(10-10) ThCs2I6 surface [P-3m1], thickness t = 14.5 Å by GGA-PBEsol => CBM depth below vacuum 2.46 eV
La4AuSeS2 [P2/m] by r2SCAN+rVV10 => ρ × λ (worst axis) 28.9 ×10⁻¹⁶ Ω m²
Ag3Al4 [Imm2] by r²SCAN => mean Bader atomic volume of silver 19.8 Å³, mean Bader atomic volume of aluminum 13.8 Å³
2H-CrCuO2 by r2SCAN+U => bulk modulus B_0 170 GPa; vs experimental value: CrCuO2 (R-3m): bulk modulus 156.7 GPa (powder, high-pressure X-ray diffraction)
BiCdBaNa [P4/nmm] by GGA-PBEsol => softest optical mode frequency at q = 0 (negative if unstable) 23.83 cm⁻¹
V3TiC2N2 [I4/mmm], in the TiNb3C2N2 lattice by HSE12s => calculated E_g 0.00 eV
SrYAuTe2S [Cmcm] by r2SCAN+rVV10 => mean atoms-in-molecules (AIM) charge on Sr 1.50 e, mean atoms-in-molecules (AIM) charge on Y 1.91 e, mean atoms-in-molecules (AIM) charge on Au -0.28 e, mean atoms-in-molecules (AIM) charge on Te -1.02 e, mean atoms-in-molecules (AIM) charge on S -1.10 e
BaAs2O6 [C2/c], N on O's site, site 8f at 0.18 0.38 0.04, in the growth that favours it most by r2SCAN with HSE06 band edges => defect formation enthalpy with the Fermi energy at midgap 3.80 eV
CrBeNaSe3 [Cmcm] by r²SCAN => magnetic moment 0.00 μ_B/atom
Sr2Zn12Al5 [R-3m] by r²SCAN => mean Bader atomic volume of strontium 18.3 Å³, mean Bader atomic volume of zinc 18.0 Å³, mean Bader atomic volume of aluminum 14.1 Å³
NaC4N3 [P-1] by r²SCAN (remark: without LO-TO splitting) => highest optical phonon frequency at Γ 2303 cm⁻¹
monoclinic Ga2O3, F–Ca complex (F_O–Ca_Ga) by r²SCAN => minimum computed energy of the pair at 3.53 Å relative to the pair at its shortest separation (total charge 0) 0.45 eV, minimum computed energy of the pair at 3.65 Å relative to the pair at its shortest separation (total charge 0) 0.56 eV, minimum computed energy of the pair at 4.4 Å relative to the pair at its shortest separation (total charge 0) 0.55 eV